Calculated properties

1. Mn4Co8Al2SnSi (space group #12): hybrid DFT (HSE06) D(E) averaged from about 0.4 eV below to about 0.4 eV above E_F 0.393 states/eV per atom, spin polarisation near the Fermi level -32.56 %, maximum site-projected spin moment 3.866 μ_B
2. Ag3SiTe4 (space group Pmn21), neutral Te vacancy (site 2 of 3), 32-atom cell: DFT (PBEsol) D(E) averaged from about 0.4 eV below to about 0.4 eV above E_F 0.400 states/eV per atom
3. La2Pt3As (space group Fmmm), P substituting for As, 1 in 6: vdW-DF2 D(E) averaged from about 0.4 eV below to about 0.4 eV above E_F 0.487 states/eV per atom
4. Sc4GeCBi (space group #11), neutral interstitial Ge, 28-atom host supercell: DFT (r2SCAN) D(E) averaged from about 0.4 eV below to about 0.4 eV above E_F 0.455 states/eV per atom
5. Pt5Al7 (space group #38): HSE12 D(E) averaged from about 0.4 eV below to about 0.4 eV above E_F 0.257 states/eV per atom
6. BaNb4O6 (space group #65), Sb substitutional on Nb (5-fold site), substitution level 1/12: hybrid DFT (HSE06) D(E) averaged from about 0.4 eV below to about 0.4 eV above E_F 0.163 states/eV per atom
7. Sc3Ni6Zn2In (space group #71): DFT (r2SCAN) (remark: doubtful: the average over energy may be far from the value at the Fermi level itself, and can even change the other way) D(E) averaged from about 0.4 eV below to about 0.4 eV above E_F 0.652 states/eV per atom
8. La2ScRhZn2 (space group #139): DFT (r2SCAN) D(E) averaged from about 0.4 eV below to about 0.4 eV above E_F 0.812 states/eV per atom, maximum phonon frequency at Γ (simulation cell) 181.8 cm-1
9. CaZr2Pd9 (space group #123), neutral Zr vacancy, 24-atom host supercell: optPBE-vdW D(E) averaged from about 0.4 eV below to about 0.4 eV above E_F 0.721 states/eV per atom
10. Pb2AsI (space group R3m), neutral As interstitial, 28-atom cell: AM05 D(E) averaged from about 0.4 eV below to about 0.4 eV above E_F 0.151 states/eV per atom
11. Pt3Cu4 (space group #146), Zn substitutional on Pt, doped with 8.33% zinc: DFT (r2SCAN) D(E) averaged from about 0.4 eV below to about 0.4 eV above E_F 0.491 states/eV per atom
12. TiCu3O4 (space group #8): WC D(E) averaged from about 0.4 eV below to about 0.4 eV above E_F 0.508 states/eV per atom
13. La2Ir3Hg (space group #166): DFT (r2SCAN) D(E) averaged from about 0.4 eV below to about 0.4 eV above E_F 0.679 states/eV per atom
14. Au2NiGa (space group #139): rMGGAC D(E) averaged from about 0.4 eV below to about 0.4 eV above E_F 0.485 states/eV per atom
15. Au7In2Ga2 (space group #12), -1.5% (001) biaxial strain, out-of-plane dimension fixed: hybrid DFT (HSE06) D(E) averaged from about 0.4 eV below to about 0.4 eV above E_F 0.240 states/eV per atom, energy relative to the unstrained structure 7.365 meV per atom, average in-plane normal stress (+ tensile, − compressive) -4.060 GPa
16. InBi (indium bismuthide) (space group #129), P substitutional on Bi, doped with 25% phosphorus: DFT (PBEsol) D(E) averaged from about 0.4 eV below to about 0.4 eV above E_F 0.386 states/eV per atom
17. Ta3FePd (space group #67): hybrid DFT (HSE06) D(E) averaged from about 0.4 eV below to about 0.4 eV above E_F 0.641 states/eV per atom, spin polarisation near the Fermi level -12.82 %, maximum site-projected spin moment 2.982 μ_B
18. Hf2GaN (space group #8): DFT (r2SCAN) D(E) averaged from about 0.4 eV below to about 0.4 eV above E_F 0.323 states/eV per atom
19. Y2RuAgC (space group P4/mmm), S substituting for C, 1 in 6: r2SCAN+SOC D(E) averaged from about 0.4 eV below to about 0.4 eV above E_F 0.408 states/eV per atom
20. NbRu3O8 (space group C2/m), at 5 GPa: PBEsol+U D(E) averaged from about 0.4 eV below to about 0.4 eV above E_F 0.690 states/eV per atom
21. Ca4La2As3O2 (space group #139), neutral interstitial O, 44-atom host supercell: MGGAC (remark: doubtful) D(E) averaged from about 0.4 eV below to about 0.4 eV above E_F 0.139 states/eV per atom
22. Cu9Ni2Au (space group #123), constrained to the Pd9Ni2Au lattice: r2SCAN-L D(E) averaged from about 0.4 eV below to about 0.4 eV above E_F 0.746 states/eV per atom
23. BaAgS2 (space group #123): DFT (r2SCAN) D(E) averaged from about 0.4 eV below to about 0.4 eV above E_F 0.352 states/eV per atom, maximum phonon frequency at Γ (simulation cell) 293.6 cm-1
24. FeNi2GeO6 (space group #146): DFT (r2SCAN) (remark: doubtful) D(E) averaged from about 0.4 eV below to about 0.4 eV above E_F 0.241 states/eV per atom, spin polarisation near the Fermi level 98.77 %
25. IrSn4 (space group #68): DFT (r2SCAN) D(E) averaged from about 0.4 eV below to about 0.4 eV above E_F 0.344 states/eV per atom
26. TaNb2ReS8 (space group #44), Se substitutional on S (site 3 of 4), substitution level 1/16: DFT (r2SCAN) (remark: doubtful: the cells may differ in a second way, such as a distortion that only some of them made, so their differences needn't come from the stated change) D(E) averaged from about 0.4 eV below to about 0.4 eV above E_F 0.346 states/eV per atom
27. TaWMo3N5 (space group #156), Ti substitutional on W, substitution level 1/4: hybrid DFT (HSE06) D(E) averaged from about 0.4 eV below to about 0.4 eV above E_F 0.374 states/eV per atom
28. TaNb3W3Mo (space group R3m): DFT (r2SCAN) D(E) averaged from about 0.4 eV below to about 0.4 eV above E_F 0.716 states/eV per atom
29. YNiSn (space group P31m), In substituting for Sn, 1 in 9: DFT (PBEsol) D(E) averaged from about 0.4 eV below to about 0.4 eV above E_F 0.489 states/eV per atom
30. Zr4Fe2As3 (space group #38): v2-sregTM D(E) averaged from about 0.4 eV below to about 0.4 eV above E_F 0.608 states/eV per atom, spin polarisation near the Fermi level -23.77 %, maximum site-projected spin moment 2.010 μ_B
31. Nb4AuSiC2 (space group #187): HISS D(E) averaged from about 0.4 eV below to about 0.4 eV above E_F 0.341 states/eV per atom
32. eta-manganese(II) nitride, -2.4% uniaxial deformation along [001]: DFT (LDA) D(E) averaged from about 0.4 eV below to about 0.4 eV above E_F 0.465 states/eV per atom, maximum site-projected spin moment 3.477 μ_B [experiment: unstrained Mn3N2 (I4/mmm): ordered moment 3.4 μB (for Mn, 11 K, neutron powder diffraction)]